Computed values

Compound  Space group  System  Method  Atomic volume [Å³ per atom]  lab value
WTaV2Ge8  P-1, #2  -  r²SCAN  15.0  -
Cu2Cd0.1Zn0.9GeTe4  I-42m  random alloy  r2SCAN+rVV10  26.9  -
ZnInCd3  Cm  -  r²SCAN  22.8  -
SnPt4Mg3  I4/mmm, #139  -  r²SCAN  16.1  -
ScBi12O20  I23, #197  -  r²SCAN  15.9  -
Mo3P  Pm-3n, #223  -  PET-MAD-S 1.6 (machine-learned potential)  14.3  Mo3P (I-42m): volume = 14.46 Å³/atom (173 K, diffraction)
KCs2Br3  P-3m1, #164  -  r²SCAN  44.3  -
Fe2ThSi2  I4/mmm, #139  -  PBEsol  15.2  -
TaIrGe  F-43m  -2% biaxial strain in the (110) plane  PET-MAD-S 1.6 (machine-learned potential)  17.6  -
NbTeSe  R3m  -  r2SCAN+D4  25.2  -
RuNb5Ge2  P-4m2, #115  -  HSE06  16.1  -
CoNi3Pt2  P4/mmm  -  r²SCAN  12.3  -